Simulation summary

* Pb2BO3Br (space group P321, trigonal): r²SCAN cell parameter a 4.996 angstrom, lattice constant c 6.767 angstrom, mass per unit volume 6.279 g/cm3, average nearest-neighbor distance 1.934 angstrom [lab value: a = 4.96, c = 6.733 Å]
* zinc tin nitride ZnSnN2 (space group R3m, rhombohedral), started as R3m: r2SCAN+D3(BJ) cell parameter a 3.380 angstrom, lattice constant c 16.36 angstrom, mass per unit volume 6.527 g/cm3, average nearest-neighbor distance 2.037 angstrom, shortest distance between tin and a neighbouring atom 2.013 angstrom